Calculated properties

We ran PET-MAD-S 1.6 (machine-learned potential) on TaWSi4 [P4/mmm] and found that its ΔE<sub>f</sub> is -0.35 eV/atom.

We ran vdW-DF-C09 on NaNCO [R3m] and found that its hole effective mass m<sub>h</sub>* harmonically averaged over directions is 2.268 mₑ.

We ran DFT (PBE) on triclinic magnesium pyroborate and found that its volume per atom is 9.8 Å³/atom. In experiments on it, the volume is 9.52 Å³/atom (296 K, diffraction).

We ran r²SCAN+rVV10 on Cd<sub>3</sub>Sr<sub>3</sub>Sb<sub>4</sub> [I-43d] and found that its ρ<sub>calc</sub> is 6.14 g/cc, its energy above the lowest-energy combination of other phases is 106 meV per atom and its E<sub>coh</sub> is 2.83 eV/atom.

When CuCaP [P6<sub>3</sub>/mmc] is calculated with HSE06 hybrid DFT, the ΔE<sub>f</sub> is -0.96 eV/atom.

When CsCl-type AgSc is calculated with PET-OMAD-S (machine-learned potential), the Hill shear modulus is 32.17 GPa, the E<sub>Hill</sub> is 85.75 GPa, the stiffness matrix element C11 is 107.4 GPa, the stiffness matrix element C12 is 74.56 GPa, the stiffness matrix element C44 is 50.31 GPa and the max. Γ phonon freq. (computed cell) is 212.7 cm^-1.

We ran PET-OMat-S (machine-learned potential) on Sn<sub>2</sub>NiCo [P4/mmm] and found that its lowest optical-branch frequency at the BZ center (negative for an imaginary mode) is 54.74 cm^-1.

We ran HSE06 hybrid DFT on PbMg<sub>2</sub>P<sub>2</sub> [P6<sub>3</sub>/mmc] and found that its calculated E<sub>g</sub>^dir is 1.88 eV.

When CrFe2SnGe2 [Amm2] (double counting: fixed, kelvin: 600) is calculated with PBEsol+DMFT at 600 K with a fixed double counting, paramagnetic, the paramagnetic DMFT band gap is 0.0 eV, the long-time local moment from DMFT is 1.5 Bohr magnetons and the DMFT local moment μ<sub>loc</sub> (instantaneous) is 2.48 Bohr magnetons.

We ran DFT-LDA on HfTiC [R3m] and found that its calculated electronic band gap is 0.00 eV.

When a neutral Mg vacancy (next to 4 Ga and 4 K) in K2Mg3Ga3 [R3m] (32-atom cell, from the pure elements) is calculated with PET-OMAD-S (machine-learned potential), the formation energy E<sub>f</sub> is -1.21 eV.

We ran DFT (PBEsol) on Mg<sub>3</sub>BaTe [P-6m2] and found that its volume per atom is 32.1 Å³/atom.

We ran DFT (PBEsol) on YKSe<sub>2</sub> [R-3m] and found that its bulk elastic modulus is 39 GPa.

When ZnRbP [P6<sub>3</sub>/mmc] is calculated with LAK, the volume per atom is 26.7 Å³/atom.

When L12 Pd<sub>3</sub>Ti [Pm-3m] (uniaxial strain ∥ [001]: +0.8%) is calculated with DFT (PBEsol), the volume per atom is 14.5 Å³/atom. In the lab, unstrained Pd3Ti (Pm-3m) shows a volume of 13.94 Å³/atom (diffraction).

When Na<sub>2</sub>Cs [I4<sub>1</sub>/amd] is calculated with r2SCAN meta-GGA, the net magnetic moment μ is 0.00 μ_B/atom.

We ran r2SCAN meta-GGA on ScBa<sub>2</sub>HO<sub>3</sub> [I4mm] and found that its volume per atom is 16.7 Å³/atom.

We ran G0W0 with spin-orbit coupling on K2ZrTeO6 [Fm-3m] and found that its calculated electronic band gap is 4.87 eV.

We ran a learned potential, quasi-harmonic to first order, on a structure that the potential relaxed and DFT didn't on Mo4PdP5 [P63/mmc] and found that its coefficient of linear thermal expansion parallel to c at 300 K (machine learning force field) is 15.0 ×10⁻⁶ K⁻¹.

We ran r2SCAN meta-GGA on Ni<sub>3</sub>La<sub>2</sub>Si<sub>5</sub> [Ibam] and found that its ρ<sub>calc</sub> is 6.07 g/cc, its energy above the lowest-energy combination of other phases is -5 meV per atom, its E<sub>coh</sub> is 5.28 eV/atom and its total density of states (TDOS) at E<sub>F</sub> is 0.30 per eV per atom.

When TaBi<sub>2</sub>LiO<sub>6</sub> [R3] is calculated with r2SCAN meta-GGA, the ΔE<sub>f</sub> is -2.07 eV/atom.

We ran DFT (PBEsol) on Mg5Hg3Sb [P63/mcm] and found that its volume per atom is 21.7 Å³/atom.

We ran r2SCAN meta-GGA on Bi2Te3-type indium(III) telluride [R-3m] and found that its Fermi velocity (RMS average) is 6.64 10⁵ m/s and its r2SCAN mean in-plane plasma frequency ω<sub>p</sub>,∥ is 2.46 eV.

We ran r2SCAN meta-GGA on NbTiLaO<sub>6</sub> [C2] and found that its ρ<sub>calc</sub> is 5.27 g/cc, its energy above the lowest-energy combination of other phases is 14 meV per atom and its E<sub>coh</sub> is 6.95 eV/atom.